Within DFT (r2SCAN), Li2Ca2IrO6 (C2/m) is found to have an average volume per atom of 12.8 A^3/atom.
V2MoCr3 (Cmmm) was studied in DFT (r2SCAN), where its average volume per atom equals 13.1 A^3/atom.
Within SCAN+rVV10, hafnium ditelluride (I4/mmm) is found to have an average volume per atom of 25.1 A^3/atom.
lead(IV) oxide (I41/amd) was studied in DFT (r2SCAN), where its average volume per atom equals 16.0 A^3/atom. In experiments on PbO2 (P42/mnm), the volume is 13.88 Å³/atom (diffraction).
Within DFT (r2SCAN), VRhAs (P-62m) is found to have an average volume per atom of 14.7 A^3/atom.
Within r2SCAN+rVV10, Rb3BAs2 (C2/c) is found to have an average volume per atom of 33.9 A^3/atom. In the lab, Rb3BAs2 (C2/c) shows a volume of 34.62 Å³/atom (diffraction).
Within DFT (r2SCAN), RbCo2Se3 (Cmcm) is found to have an average volume per atom of 26.1 A^3/atom.
Sn3C (Imm2) was studied in DFT (r2SCAN), where its average volume per atom equals 26.1 A^3/atom.